Benchmark for UAsTe (I4/mmm)

### Lattice constant a
| source | value | notes |
|---|---|---|
| DFT-PBEsol | 4.098 Å | calculated |
| experiment | 4.151 Å | UGeTe type, X-ray diffraction |
| experiment | 4.148 Å | - |

### Net moment
| source | value | notes |
|---|---|---|
| DFT-PBE | 0 μB/atom | calculated |
| DFT (LDA) | 0.564 μB/atom | calculated |
| DFT-r2SCAN | 0.753 μB/atom | calculated |
| MVS | 0.765 μB/atom | calculated |
| DFT-HSE06 | 0.736 μB/atom | calculated |
| DFT-PBEsol | 0.659 μB/atom | calculated |
| LDA (VWN) | 0.634 μB/atom | calculated |
| HSE03 | 0.715 μB/atom | calculated |
| N12-SX | 0.683 μB/atom | calculated |
| experiment | 0.43 μB | saturation moment per atom, magnetization |

### Lattice constant c
| source | value | notes |
|---|---|---|
| DFT-PBEsol | 16.81 Å | calculated |
| experiment | 17.27 Å | UGeTe type, X-ray diffraction |
| experiment | 17.256 Å | powder, X-ray diffraction |
| experiment | 17.254 Å | - |